First-principles data

BaYbAsCl (R3m) was studied in r²SCAN+rVV10, where its formation energy relative to the convex hull equals 110 meV/atom, its E_coh equals 4.13 eV per atom, its DOS at EF equals 0.70 per eV per atom, its unrenormalised electronic heat capacity coefficient equals 6.60 mJ/(mol K²), its crystallographic density Dx equals 5.90 g/cm3 and its SOC-corrected formation energy equals -1.916 eV per atom.
BaYMn4P4 (P4/mmm) was studied in r2SCAN meta-GGA, where its formation energy relative to the convex hull equals 97 meV/atom, its E_coh equals 4.23 eV per atom, its DOS at EF equals 0.29 per eV per atom, its unrenormalised electronic heat capacity coefficient equals 6.8 mJ/(mol K²) and its crystallographic density Dx equals 5.14 g/cm3.
Within PBEsol+DMFT, ScV2 (P6/mmm) (+2% isotropic strain within the (0001) plane) is found to have an electronic specific heat coefficient Cel/T of 9.303 mJ/(mol K²).
Sc7Sb (Fm-3m) was studied in r2SCAN meta-GGA, where its formation energy relative to the convex hull equals 126 meV/atom, its E_coh equals 4.05 eV per atom, its DOS at EF equals 0.97 per eV per atom, its unrenormalised electronic heat capacity coefficient equals 18.32 mJ/(mol K²), its crystallographic density Dx equals 3.78 g/cm3 and its SOC-corrected formation energy equals -0.210 eV per atom.
ScMo5 (Cmmm) was studied in r2SCAN meta-GGA, where its formation energy relative to the convex hull equals 22 meV/atom, its E_coh equals 5.34 eV per atom, its DOS at EF equals 0.52 per eV per atom, its unrenormalised electronic heat capacity coefficient equals 7.38 mJ/(mol K²) and its crystallographic density Dx equals 8.96 g/cm3.
Within r2SCAN meta-GGA, Ca2Al3O5(OH)3 (Cmce) is found to have a constant-volume heat capacity at 50 K of 27 J/(mol K), a constant-volume heat capacity at 100 K of 90 J/(mol K), a constant-volume heat capacity at 200 K of 189 J/(mol K), a constant-volume heat capacity at 298 K of 251 J/(mol K), a constant-volume heat capacity at 600 K of 331 J/(mol K) and a constant-volume heat capacity at 1000 K of 362 J/(mol K).
Within r2SCAN meta-GGA, Ba4AgGa3 (Pmm2) is found to have a formation energy relative to the convex hull of 50 meV/atom, an E_coh of 2.82 eV per atom, a DOS at EF of 0.91 per eV per atom, an unrenormalised electronic heat capacity coefficient of 17.12 mJ/(mol K²) and a crystallographic density Dx of 5.11 g/cm3.
titanium(III) sulfide (Ti2S3) (R-3c) was studied in PBEsol+DMFT, where its electronic specific heat coefficient Cel/T equals 11.955 mJ/(mol K²).
ZrMn2 (P6_3/mmc) was studied in r2SCAN meta-GGA, where its constant-volume heat capacity at 50 K equals 15.0 J/(mol K), its constant-volume heat capacity at 100 K equals 44.4 J/(mol K), its constant-volume heat capacity at 200 K equals 64.8 J/(mol K), its constant-volume heat capacity at 298 K equals 69.9 J/(mol K), its constant-volume heat capacity at 600 K equals 73.5 J/(mol K) and its constant-volume heat capacity at 1000 K equals 74.4 J/(mol K).
MoPt3 (Pm-3m) (-1.5% isotropic strain within the (001) plane) was studied in PBEsol+DMFT, where its electronic specific heat coefficient Cel/T equals 20.312 mJ/(mol K²).
Within r2SCAN meta-GGA, PbNb3S6 (P6_3/mcm) is found to have a formation energy relative to the convex hull of 0.0 meV/atom, an E_coh of 5.22 eV per atom, a DOS at EF of 0.30 per eV per atom, an unrenormalised electronic heat capacity coefficient of 7.0 mJ/(mol K²), a crystallographic density Dx of 5.12 g/cm3 and a SOC-corrected formation energy of -1.208 eV per atom.
SrRh4P3 (P4/mmm) (sheared by +2.4% between the [110] and [001] axes) was studied in PBEsol+DMFT, where its electronic specific heat coefficient Cel/T equals 6.392 mJ/(mol K²).
Ti2NiGe2 (C2/m) was studied in r2SCAN meta-GGA, where its formation energy relative to the convex hull equals 84 meV/atom, its E_coh equals 4.99 eV per atom, its DOS at EF equals 0.58 per eV per atom, its unrenormalised electronic heat capacity coefficient equals 6.85 mJ/(mol K²) and its crystallographic density Dx equals 6.75 g/cm3.
Within r2SCAN meta-GGA, PtAuZn4 (C2/m) is found to have a formation energy relative to the convex hull of 83 meV/atom, an E_coh of 2.79 eV per atom, a DOS at EF of 0.31 per eV per atom, an unrenormalised electronic heat capacity coefficient of 4.32 mJ/(mol K²), a crystallographic density Dx of 10.4 g/cm3 and a SOC-corrected formation energy of -0.281 eV per atom.
MgRhZn6 (P6/mmm) was studied in r2SCAN meta-GGA, where its formation energy relative to the convex hull equals 99 meV/atom, its E_coh equals 2.17 eV per atom, its DOS at EF equals 0.36 per eV per atom, its unrenormalised electronic heat capacity coefficient equals 6.80 mJ/(mol K²) and its crystallographic density Dx equals 7.28 g/cm3.
MgZrCo2 (Fm-3m) was studied in PBEsol+DMFT, where its electronic specific heat coefficient Cel/T equals 4.180 mJ/(mol K²).
Within r²SCAN+rVV10, BaLaTe4 (C2/m) is found to have a formation energy relative to the convex hull of 36 meV/atom, an E_coh of 4.25 eV per atom, a DOS at EF of 0.36 per eV per atom, an unrenormalised electronic heat capacity coefficient of 5.10 mJ/(mol K²), a crystallographic density Dx of 6.05 g/cm3 and a SOC-corrected formation energy of -1.504 eV per atom.
Within r2SCAN meta-GGA, Ta3Mo5 (Im-3m) is found to have a formation energy relative to the convex hull of 27 meV/atom, an E_coh of 6.67 eV per atom, a DOS at EF of 0.47 per eV per atom, an unrenormalised electronic heat capacity coefficient of 8.88 mJ/(mol K²), a crystallographic density Dx of 12.98 g/cm3 and a SOC-corrected formation energy of -0.173 eV per atom.
CaCu5-type lanthanum pentanickel (P6/mmm) (double counting: fixed, kelvin: 600) was studied in PBEsol+DMFT at 600 K with a fixed double counting, paramagnetic, where its paramagnetic DMFT band gap equals 0.0 eV, its m*/m_band (DMFT) equals 1.70, its DMFT-calculated electronic heat capacity coefficient per f.u. equals 38.3 mJ/(mol K²), its max. long-lived local moment mz (DMFT, PM phase) equals 0.20 μ_B and its maximum instantaneous local moment along a single axis (DMFT) equals 1.03 μ_B. As measured, LaNi5 (P6/mmm) has a band gap of 0 eV (a metal, no gap) and a Sommerfeld coefficient of 34.32 mJ/(mol K²) (from data at 1.6-4.2 K, heat capacity).
Zr6IrN4 (Cmcm) was studied in r2SCAN meta-GGA, where its formation energy relative to the convex hull equals 18 meV/atom, its E_coh equals 7.12 eV per atom, its DOS at EF equals 0.37 per eV per atom, its unrenormalised electronic heat capacity coefficient equals 9.7 mJ/(mol K²), its crystallographic density Dx equals 8.40 g/cm3 and its SOC-corrected formation energy equals -1.624 eV per atom.
1T-vanadium disulfide (VS2) was studied in PBEsol+DMFT, where its electronic specific heat coefficient Cel/T equals 9.324 mJ/(mol K²).
CaRh2Al (P4/mmm) was studied in r2SCAN meta-GGA, where its formation energy relative to the convex hull equals 99 meV/atom, its E_coh equals 4.82 eV per atom, its DOS at EF equals 0.37 per eV per atom, its unrenormalised electronic heat capacity coefficient equals 3.48 mJ/(mol K²) and its crystallographic density Dx equals 7.01 g/cm3.
Within PBEsol+DMFT, a (110)-oriented surface of CoPdZn2 (P4/mmm) (6.2 Å thin film) is found to have an electronic specific heat coefficient Cel/T of 26.780 mJ/(mol K²).
Within PET-MAD, harmonic, at constant volume, on a structure that the potential relaxed and DFT didn't, Ba2InF7 (P2_1/c) is found to have a MLIP harmonic CV(298 K) of 223 J/(mol K).
cubic CdMn7O12 was studied in r²SCAN+U, harmonic, at constant volume, where its CV at 298 K (harmonic, r²SCAN+U) equals 394 J/(mol K).
Within r²SCAN+rVV10, Ba3MnPuS6 (R-3c) is found to have a formation energy relative to the convex hull of 0.0 meV/atom, an E_coh of 5.03 eV per atom, a DOS at EF of 0.38 per eV per atom, an unrenormalised electronic heat capacity coefficient of 10.0 mJ/(mol K²), a crystallographic density Dx of 5.29 g/cm3 and a SOC-corrected formation energy of -2.104 eV per atom.
Within r²SCAN, harmonic, Mg2PtSi (P6_3/mmc) is found to have an ω_upper/ω_lower of the lowest phonon gap (r2SCAN, 1 if none) of 1, a r2SCAN ZPE of 40.1 meV/atom and a lattice vibrational entropy (r2SCAN, T = 298 K) of 114.4 J/(mol K).
Sr3CaZn2 (P4/mmm) was studied in r2SCAN meta-GGA, where its formation energy relative to the convex hull equals 45 meV/atom, its E_coh equals 1.85 eV per atom, its DOS at EF equals 0.84 per eV per atom, its unrenormalised electronic heat capacity coefficient equals 11.94 mJ/(mol K²) and its crystallographic density Dx equals 3.37 g/cm3.
CoPt2Cu4 (Immm) was studied in PBEsol+DMFT, where its electronic specific heat coefficient Cel/T equals 86.45 mJ/(mol K²).
La2Cu3Al5 (Ibam) was studied in r2SCAN meta-GGA, where its formation energy relative to the convex hull equals 20 meV/atom, its E_coh equals 4.21 eV per atom, its DOS at EF equals 0.44 per eV per atom, its unrenormalised electronic heat capacity coefficient equals 10.5 mJ/(mol K²) and its crystallographic density Dx equals 5.22 g/cm3.
YTiInGa (F-43m) was studied in PBEsol+DMFT (remark: not the ground state), where its electronic specific heat coefficient Cel/T equals 25.144 mJ/(mol K²).
LaBiCu2O2S2 (P4mm) was studied in r2SCAN meta-GGA, where its constant-volume heat capacity at 50 K equals 64.0 J/(mol K), its constant-volume heat capacity at 100 K equals 114.4 J/(mol K), its constant-volume heat capacity at 200 K equals 163.2 J/(mol K), its constant-volume heat capacity at 298 K equals 180.8 J/(mol K), its constant-volume heat capacity at 600 K equals 194.4 J/(mol K) and its constant-volume heat capacity at 1000 K equals 197.6 J/(mol K).